Calculated properties

[PBE] Heusler AlTiCu2: density = 6.10 g/cm³, decomposition energy ΔEd (compound minus competing phases) = -57 meV per atom, cohesion energy = 4.25 eV atom⁻¹, D(EF) = 0.44 per eV per atom
[r²SCAN] monoclinic ErNaCl4 in P2/c, #13: density = 3.42 g/cm³, decomposition energy ΔEd (compound minus competing phases) = -3 meV per atom
[MACE-MPA-0 (machine-learned potential)] orthorhombic ZnCaSrN2 in Cmcm, #63: bulk elastic modulus = 71 GPa
[r²SCAN+U] orthorhombic MoGdBaO4 in Cmcm, #63: ΔEf = -2.96 eV atom⁻¹
[r²SCAN linear response] Fe5O8 in R-3m, transition: Curie: Weiss temperature from linear-response exchange parameters = -1454 K, magnon bandwidth from linear-response theory = 220 meV, spin stiffness D from linear-response theory = 1680 meV Å²
[PET-OMAD-S (machine-learned potential)] trigonal AlGa2N3 in P3m1, #156: bulk elastic modulus = 185 GPa
[PBE0@PBE] alpha-calcium difluoride, 10 GPa: calculated lowest direct bandgap = 11.17 eV; vs experiment: CaF2 (Fm-3m) at ambient pressure: smallest direct gap 12.1 eV (far-UV reflectance)
[PBEsol] hexagonal lanthanum oxysulphide: volume per atom = 19.2 Å³/atom; vs experiment: volume 19.70 Å³/atom (diffraction)
[r²SCAN] tetragonal BiCaK in P4/nmm, #129: calculated band gap = 1.40 eV
[PBE] L10 IrTa: density = 19.24 g/cm³, decomposition energy ΔEd (compound minus competing phases) = -10 meV per atom, cohesion energy = 8.33 eV atom⁻¹, D(EF) = 0.73 per eV per atom
[PBE] rhombohedral CoFe2Sc in R-3m, #166: maximum local magnetic moment = 2.13 μ_B, Js = 1.07 T, absolute DOS spin polarization at EF = 17 %, energy advantage of parallel spin alignment over the best alternative arrangement = 75 meV per magnetic atom
[r²SCAN+U] orthorhombic U2KO6 in P212121, #19: density = 6.66 g/cm³, decomposition energy ΔEd (compound minus competing phases) = 37 meV per atom
[r²SCAN] hexagonal Bi2MnTm6 in P-62m, #189: density = 10.06 g/cm³, decomposition energy ΔEd (compound minus competing phases) = -53 meV per atom, D(EF) = 0.41 per eV per atom
[HSE06] monoclinic AlNa2BS4 in P2/c, #13: calculated Eg^dir = 3.94 eV
[PBEsol] w-boron nitride: C33 = 1052 GPa, C44 = 333.0 GPa, VRH Poisson's ratio = 0.123, empirically estimated Vickers hardness = 58.82 GPa, longitudinal acoustic velocity (polycrystalline average) = 16.09 km/s, isotropic aggregate VS = 10.55 km/s; vs experiment: Knoop hardness 34 GPa (wurtzite (w-BN)), longitudinal speed of sound 16000 m/s (wurtzite, orientational average, inelastic X-ray scattering), transverse speed of sound 11450 m/s (wurtzite, orientational average, inelastic X-ray scattering); BN (cubic, F-43m): Poisson's ratio 0.15
[PBE] trigonal GaNbTi2B4 in P3m1, #156: calculated band gap = 0.00 eV
[r²SCAN] monoclinic Nb2Ti3Ge3 in P21/m, #11: density = 7.04 g/cm³, decomposition energy ΔEd (compound minus competing phases) = 24 meV per atom, cohesion energy = 5.47 eV atom⁻¹, D(EF) = 0.66 per eV per atom
[PET-OMat-S (machine-learned potential)] tetragonal NbTaN in P4/nmm, #129: ΔEf = -0.72 eV atom⁻¹
[r²SCAN] monoclinic Be2MgSe3 in C2, #5: density = 3.88 g/cm³, decomposition energy ΔEd (compound minus competing phases) = 53 meV per atom, cohesion energy = 3.88 eV atom⁻¹
[r²SCAN] LaNi2Ge2 in I4/mmm: volume per atom = 17.3 Å³/atom
[r²SCAN+rVV10] monoclinic CsI2O5F in Cm, #8: lowest zone-centre optical mode frequency = 52 cm^-1, highest optical phonon frequency for q → 0 including the nonanalytic term = 871 cm^-1, average polar-mode frequency ⟨ω⟩ = 151 cm^-1
[r²SCAN+rVV10] cubic AgK2SbBr6 in Fm-3m, #225: DOS effective mass of electrons mde = 0.70 m_e, m*e along the lightest axis = 0.28 m_e, maximum directional electron effective mass = 0.28 m_e, energy separation to the next conduction band at the CBM = 2.46 eV, valence-band DOS effective mass = 0.94 m_e, mh* along the lightest direction = 0.34 m_e
[r²SCAN+rVV10] BiIrSe in P213: ΔEf = -0.33 eV atom⁻¹
[rVV10] trigonal Se in P3121: hole conductivity effective mass (directional harmonic mean) = 0.303 m_e; vs experiment: hole mass 1.4 m_e (trigonal, density-of-states)